DFT results

DD-RSH-CAM gives substitutional Pr on the Na site (Pr$_{\mathrm{Na}}$) in Na$_2$Te$_2$O$_5$ [C2/c] (at (0.17, 0.01, 0.71), Wyckoff 8f) (remark: further charges may be stable; 4f levels left out) an ε(0/2+) − E$_v$ of 3.48 eV and an E$_c$ − ε(0/2+) of 1.92 eV. HSE06 gives a (001)-oriented film of La$_3$Pt$_3$P$_2$ (thickness: approx. 8 Å, indexing: ordered cell) a density of states N(E) averaged over approximately E$_F$ ± 0.2 eV of 0.440 states/eV per atom. r2SCAN gives Ce$_2$AcCuN$_4$ [Cmcm] a number of 6d electrons per actinium atom in filled states of 1.4, a mean energy of the filled actinium 6d states measured from the valence band edge of -2.15 eV, a number of 5f electrons per actinium atom in filled states of 0.4, a mean energy of the filled actinium 5f states measured from the valence band edge of -1.89 eV, a number of 2p electrons per nitrogen atom in filled states of 3.9 and a mean energy of the filled nitrogen 2p states measured from the valence band edge of -1.91 eV. r²SCAN+U+rVV10 predicts that TlSrMnCl$_5$ [C2/c] has a Mn-site V$_{zz}$ of 1.73 ×10²¹ V/m², a η$_Q$(Mn) of 0.85, a Mn NQCC (absolute value) of 13.8 MHz and a highest Mn NQR frequency of 3.74 MHz. r2SCAN gives HfCrSi$_2$ [Pbam] a total spin magnetization with SOC of 0.17 μB per formula unit. r2SCAN predicts that Zr$_6$Cr$_3$NiIr$_2$ [Cmmm] has a crystal density of 9.111 g/cm3, an average nearest-neighbour interatomic distance of 2.816 Å, a unit-cell parameter a of 4.614 Å, a cell length b of 13.83 Å, a c lattice constant of 6.547 Å and an average nearest-neighbor distance at the 14-coordinate Ni site of 3.007 Å. r2SCAN gives Hf$_6$CuBi$_2$ [P$\bar{6}$2m] an ε″ (interband, 0.5 eV) of 27, an ε″ (interband, 0.75 eV) of 25, an ε″ (interband, 1 eV) of 30, an ε″ (interband, 1.25 eV) of 25, an ε″ (interband, 1.5 eV) of 22 and an ε″ (interband, 2 eV) of 18. r²SCAN+rVV10 gives La2SiAs [Cmcm] an E$_F$-referenced center of mass of the occupied As 4s partial DOS of -10.21 eV, a number of 4p electrons per arsenic atom in filled states of 3.7 and an E$_F$-referenced center of mass of the occupied As 4p partial DOS of -2.29 eV. r²SCAN + spin-orbit coupling gives SnSe$_2$ [Fd$\bar{3}$m] (remark: The undoped crystal's own electrons and holes change the coefficient by 10 μV/K or more up to 10¹⁹ per cm³ at 600 K and up to 10²⁰ at 900 K, and the second set's often at heavier doping and lower temperature too. Those values, of which some even have their sign reversed, hang on the gap, and on giving electrons and holes the same relaxation time. r2SCAN usually makes a gap too narrow. HSE06 gives these bands a gap of 0.92 eV) a σ/τ at zero doping and T = 300 K of 0.00012 ×10¹⁸ per Ω m s, a σ/τ at zero doping and T = 600 K of 0.087 ×10¹⁸ per Ω m s and a σ/τ at zero doping and T = 900 K of 0.96 ×10¹⁸ per Ω m s. PBEsol predicts that Hf$_3$NbC$_2$N$_2$ [P4mm] has a lowest q = 0 optical phonon frequency ν$_{opt}$ (minus sign if imaginary) of 104.1 cm⁻¹. revPBE gives Ba$_6$Ge$_{25}$ [P4$_1$32] a sound velocity, longitudinal of 3.32 km s⁻¹, a shear-wave speed of 1.85 km s⁻¹ and a Debye temp. of 205 K. Measurements on Ba6Ge25 (P4132) find a Debye temperature of 310 K (type-IX clathrate, calorimetric, heat capacity). r2SCAN gives Pt₆AgAuB₂ [P6/mmm] an average Pt Bader charge of -0.26 e, an average Ag Bader charge of 0.44 e, an average Au Bader charge of 0.04 e and an average B Bader charge of 0.54 e. r2SCAN predicts that YCuO$_2$ [P4/mmm] has a heat of formation of -2.21 eV per atom. HSEsol predicts that Hf$_3$ZrCN$_2$ [I4mm] (in the unit cell of Hf$_3$NbCN$_2$) has a computed bandgap energy of 0.00 eV. r²SCAN+rVV10 gives CsAg$_2$Cl$_3$ [Immm] an effective mass of electrons of 0.38 m_0. r2SCAN gives Cu$_4$Mg$_2$V$_6$O$_{21}$ [P1] a magnetization of 0.053 T. r2SCAN gives C15 Laves phase TaV$_2$ an isotropic modulus of rigidity of 32.0 GPa, an effective isotropic Young modulus Y of 91.4 GPa, an effective isotropic Poisson ratio of 0.427, a C$_{11}$ of 268 GPa, a C$_{12}$ of 179 GPa and a C$_{13}$ of 179 GPa. When it is measured, the shear modulus is 47.8 GPa (10 K, resonant ultrasound spectroscopy) and the Poisson's ratio is 0.375 (300 K, resonant ultrasound spectroscopy). When TaV2 (alloy, Im-3m) is measured, the Young's modulus is 143.8 GPa (295 K, resonant ultrasound spectroscopy). PBEsol gives a neutral missing Ag atom (V$_{\mathrm{Ag}}$) (next to 6 Ag and 6 Cu) in Ag$_7$Cu$_2$ [R$\bar{3}$] (calculated in a cell of 36 atoms) (remark: doubtful) a density of states N(E) averaged over approximately E$_F$ ± 0.4 eV of 0.261 states/eV per atom. r2SCAN gives HfTiRh2 [P4/mmm] an average interband contribution to Im(ε) in the 800–2500 nm range of 23. r2SCAN predicts that Ge$_2$Ta$_2$O$_8$(SO$_4$) [Cc] has an effective mass of electrons at an angle of 11° to [10$\bar{1}$] of 8.0 m_0, an effective mass of electrons at an angle of 22° to [101] of 8.5 m_0 and a m$_e$*[010] of 11 m_0. r2SCAN gives a neutral missing Mg atom (V$_{\mathrm{Mg}}$) in Ca$_4$MgAu [F$\bar{4}$3m] (Mg-rich) an E$_f$ of 1.02 eV. r2SCAN predicts that a neutral Ba vacancy in BaGeTeO6 [P-6c2] (Ba-rich) has an E$_f$ of 12.91 eV. PBE0 predicts that a B–B defect pair (B$_{\mathrm{Si}}$–B$_{\mathrm{Si}}$) in sinoite (Si$_2$N$_2$O) (remark: the host may rearrange around B_Si–B_Si(0)) has a complex binding energy (positive = bound) for B$_{\mathrm{Si}}^{0}$ + B$_{\mathrm{Si}}^{0}$ → (B$_{\mathrm{Si}}$–B$_{\mathrm{Si}}$)$^{0}$ of 1.26 eV. MACE-MPA-0 (machine-learned potential) predicts that LaY$_2$Al$_3$O$_9$ [Cm] has a heat of formation of -3.24 eV per atom.